First-principles data

trigonal RbPu₂Br₆ (P-31m)
functional: r2SCAN+rVV10
shear elastic modulus: 4.2 GPa
tensile modulus: 11.4 GPa
Poisson ratio (ν): 0.37
density: 4.95 g/cc
bulk modulus: 12.9 GPa
elastic anisotropy index Aᵁ: 2.4

orthorhombic Y₂AlSn (Amm2)
functional: r2SCAN
ε″ (interband, 3 eV): 12
ε″ (interband, 5 eV): 12

Ho6Co2Al (Immm)
functional: r2SCAN
Co–Co nearest-neighbor distance: 2.22 Å
minimum holmium–cobalt bond distance d_min: 2.65 Å
minimum holmium–aluminum bond distance d_min: 3.00 Å

orthorhombic Si (Cmcm)
functional: r2SCAN shifted to the HSE06 gap
calculated onset energy in excess of the band gap E_g: 0.37 eV
direct optical absorption onset E_onset at 10 μm⁻¹: 2.85 eV
α_dir(589 nm): 0.33 per μm
ideal PCE at 0.5 μm absorber thickness (direct transitions only): 15.7 %

LaCu6P2 (P4/mmm)
functional: r2SCAN
lightness in the CIE L*a*b* color space: 76
colour parameter a*: 1
CIELAB b*: 4
chroma in the CIE L*a*b* colour space: 4

TaFe4Al (F-43m)
functional: r2SCAN
tantalum 5d occupation number per atom: 4.1
centre of gravity of the occupied Ta 5d states with respect to the Fermi energy: -2.77 eV
iron 3d occupation number per atom: 6.8
centre of gravity of the occupied Fe 3d states with respect to the Fermi energy: -2.57 eV
aluminum 3p occupation number per atom: 2.6
centre of gravity of the occupied Al 3p states with respect to the Fermi energy: -3.81 eV

Y4HfCo5 (P4/mmm)
functional: r2SCAN
net spin moment: 0.0 μB per atom

PaS2I (Pmmn)
functional: r2SCAN+rVV10
I rms displacement from equilibrium along a, ⟨u_a²⟩^(1/2), at 298 K: 0.140 Å
rms displacement of I along the b axis at 298 K: 0.150 Å
rms displacement of I along c at 298 K: 0.104 Å

orthorhombic MgZnO₂ (Cmmm), +0.75% (001) biaxial strain
functional: r2SCAN0
calculated energy gap: 4.8 eV
measured: MgZnO2 (alloy, P63mc): band gap 4.5 eV (film)

orthorhombic BaGa₂O₄ (Cmc2₁)
functional: r2SCAN
remark: signs depend on the cell's orientation
r42 Pockels coefficient: 1.91 pm/V
r23 Pockels coefficient: 1.86 pm/V
r33 Pockels coefficient: -1.86 pm/V
r13 Pockels coefficient: 0.58 pm/V
r51 Pockels coefficient: 0.54 pm/V

cubic Li₄Au₃F₁₂ (Im-3)
functional: r2SCAN
calculated band gap in the semiconducting spin channel: 2.62 eV

tetragonal La₂AgBi₄ (P-4m2)
functional: r2SCAN+rVV10
lightness in the CIE L*a*b* color space: 71
colour parameter a*: 0.00
CIELAB b*: -2
chroma in the CIE L*a*b* colour space: 2

Ba4TeSe3 (Pmmm), at 600 K
functional: r2SCAN+rVV10
phonon frequency below which 50% of the heat is carried: 44 1/cm
phonon frequency below which 90% of the heat is carried: 85 1/cm

Ba3Ge2P4 (C2/c)
functional: r2SCAN+rVV10
minimum germanium–phosphorus bond distance d_min: 2.31 Å
minimum barium–phosphorus bond distance d_min: 3.20 Å

triclinic Ag₄Cu₅O₁₀ (P-1)
functional: r2SCAN+DMFT at 600 K
share of the density of states projected onto magnetic ions at the poorer gap edge in dynamical mean-field theory (0 if there is no gap or a wide band sets it): 0.00 %

Sr2Rh4AuSb3 (P-4m2)
functional: r2SCAN
total DOS at the Fermi energy calculated with SOC: 0.67 per eV per atom